First-principles data

Crystal	Space group	Theory	Cv (T = 50 K) [J/(mol K)]	Cv (T = 100 K) [J/(mol K)]	Cv (T = 200 K) [J/(mol K)]	Cv (T = 298 K) [J/(mol K)]	Cv (T = 600 K) [J/(mol K)]	Cv (T = 1000 K) [J/(mol K)]	measured
SnCdYb	P-62m	r2SCAN	44.4	64.2	72.0	73.5	74.4	74.7	-
CsClO4	Pnma	r2SCAN	52.8	69.0	87.0	102.6	130.2	141.6	heat capacity = 108.3 J/(mol K) (298.15 K, evaluated compilation)
rutile-type zinc difluoride (ZnF2)	-	r2SCAN	11.7	32.1	55.8	64.8	72.0	73.8	heat capacity = 65.65 J/(mol K) (rutile, 298 K)
Si2ON2	Cmc21	r2SCAN	3.5	17.0	45.5	67.5	102.0	115.5	-
Rb2BiMoO8P	Ibca	r2SCAN	86	147	209	244	294	312	-
Al2Zn5S8	I-4m2	r2SCAN	78	176	288	328	362	369	-
AgGa5Se8	C2	r2SCAN	125	234	309	330	344	347	-
Li2C2O2N8·4H2O	P-1	r2SCAN+rVV10	47	125	239	317	458	536	-